Simulation summary

According to r2SCAN+rVV10, NaCl-type RbH has a ΔH_f of -0.3 eV atom⁻¹. When it is measured, the formation enthalpy is -13 kcal/mol (rock-salt).
At the r2SCAN+U level, RaSrMn₂O₆ (space group P6₃/mmc) shows a ΔH_f of -2.5 eV atom⁻¹.
At the r2SCAN level, AuBe5 (space group F-43m) shows a ΔH_f of -0.1 eV atom⁻¹.
At the r2SCAN+rVV10 level, NaCoAs (space group P4/nmm) shows a ΔH_f of -0.3 eV atom⁻¹.
According to HSEsol, YbPO₄ (space group I4₁/amd) has a ΔH_f of -3.1 eV atom⁻¹. As measured, YbPO4 (I41/amd) has a formation enthalpy of -1937 kJ/mol (powder, 298 K, oxide-melt drop solution calorimetry).
According to r2SCAN, LaPd₂P₂ (space group I4/mmm) has a ΔH_f of -1.1 eV atom⁻¹.
According to PBEsol, CoFe (space group C2/m) has a ΔH_f of 0.1 eV atom⁻¹.
At the r2SCAN level, AgZn6Ga (space group R-3) shows a ΔH_f of 0.0 eV atom⁻¹.
At the r2SCAN+U level, VO (space group Pmmn) shows a ΔH_f of -2.1 eV atom⁻¹. When VO (Fm-3m) is measured, the formation enthalpy is -418 kJ/mol (298 K).
At the SevenNet-0 (machine-learned potential) level, L21 Co₂FeSn shows a ΔH_f of -0.1 eV atom⁻¹.
According to PBEsol, Pt₃AgCu₄ (space group Pmm2) has a ΔH_f of -0.1 eV atom⁻¹.
At the PBEsol level, BiAsSe₂ (space group R-3m) shows a ΔH_f of -0.1 eV atom⁻¹.
According to r2SCANh, MgSnVO3F3 (space group P21) has a ΔH_f of -2.9 eV atom⁻¹.
According to r2SCAN, La2Pd5Ga4 (space group Fmmm) has a ΔH_f of -0.8 eV atom⁻¹.
At the r2SCAN level, Sc₃Pd₅Zn (space group P6₃/mcm) shows a ΔH_f of -0.8 eV atom⁻¹.
According to r2SCAN+rVV10, Na₂Ni₃Ge₅ (space group Ibam) has a ΔH_f of -0.2 eV atom⁻¹.
At the r2SCAN level, MnAg₃Zn₁₂ (space group P4/mmm) shows a ΔH_f of 0.0 eV atom⁻¹.
At the r2SCAN level, La₂ZrO₅ (space group Pnma) shows a ΔH_f of -3.7 eV atom⁻¹.
According to r2SCAN, BiScTeO₆ (space group P-31c) has a ΔH_f of -2.0 eV atom⁻¹.
According to rSCAN, Ti₆Mn₃TlIn₂ (space group Cmmm) (remark: doubtful: it includes the strain energy of another functional's geometry) has a ΔH_f of -0.1 eV atom⁻¹.
At the HSE06 level, La₅P₃Te (space group R3m) shows a ΔH_f of -1.6 eV atom⁻¹.
According to r2SCAN, SrMg₂CrN₄ (space group Pmn2₁) has a ΔH_f of -0.9 eV atom⁻¹.
According to r2SCAN+rVV10, Ca₄La₂Sb₃O₂ (space group I4/mmm) has a ΔH_f of -2.0 eV atom⁻¹.